Simulation summary

[r2SCAN] ZnTa2O6 in P321, 600 K: cubic forces at classical thermal displacements percent of harmonic = 21, four phonon percent of heat carrying phonons scattering = 11, tunnelling percent of conductivity = 36
[r²SCAN+U] BaNiP2O7 in P-1: rms displacement at 298 K (Ba, a) = 0.095 Å, rms displacement at 298 K (Ba, b) = 0.093 Å, rms displacement at 298 K (Ba, c) = 0.086 Å, rms displacement at 298 K (Ni, a) = 0.072 Å, rms displacement at 298 K (Ni, b) = 0.101 Å, rms displacement at 298 K (Ni, c) = 0.080 Å
[N12] MgHf2Au3 in P4/mmm, at 10 GPa: density of states within about 0.2 eV of the Fermi level = 0.702 states/eV per atom
[r2SCAN] Cu2MgSiSe2S2 in Fmm2: band centre from the valence band top (filled shells, S 3p) = -4.24 eV
[r²SCAN+rVV10] BaNiBiAs in P4/nmm: width of hyperbolic range = 1.52 eV, mean interband ε2 from 800 to 2500 nm = 12
[r²SCAN+rVV10] rhombohedral RbTbSe2(10-14) on rhombohedral Al2O3(0001): work of separation = 1.16 J/m², shortest distance across = 2.40 Å, interface dipole = -0.22 eV
[r2SCAN] Ba8O7(O2) in I4/mmm: density = 5.87 g/cm³, energy above competing phases = 30 meV/atom, cohesive energy = 5.07 eV/atom
[PET-OMAD-S (machine-learned potential)] Cu3AgZn2Si2Se8 in C2: lowest optical phonon at the zone centre (negative if imaginary) = 36.44 cm⁻¹
[r²SCAN+rVV10] NH4Te2·NH3 in P1: magnetic moment = 0.0 μB per atom
[PBEsol+DMFT] MnAu2Sn in Fm-3m: largest lasting moment of a d shell in the paramagnet = 3.847 μB, largest instantaneous moment of a d shell = 3.921 μB
[PBEsol] zinc-blende CdS in F-43m, uniaxial [001] strain of +1%: volume = 25 Å³ per atom; vs experiment: unstrained CdS (F-43m): volume 24.81 Å³/atom (diffraction)
[OFR2] Sc2IrAl in P4/mmm: density of states within about 0.2 eV of the Fermi level = 0.473 states/eV per atom, mean Fermi velocity = 4.918 10⁵ m/s
[r2SCAN] BaYCuCoO5 in P4mm: mean spins with what they induce (Cu) = 0.64 μB, mean spins with what they induce (Co) = 3.57 μB
[r2SCAN] Ti4Zn2N in Fd-3m: permittivity at 633 nm (ε1) = 4.9, permittivity at 633 nm (ε2) = 20
[r²SCAN with HSE06 band edges] Sr2Sn in Pnma, interstitial Sn, in the growth that favours it most: formation energy with Fermi level in mid gap = 1.85 eV
[r2SCAN] ordered Hf0.5Zr0.5O2 in Cmmm, 600 K: median free path (heat carriers) = 14 nm, median speed (heat carriers) = 3.5 km/s, median lifetime (heat carriers) = 3.8 ps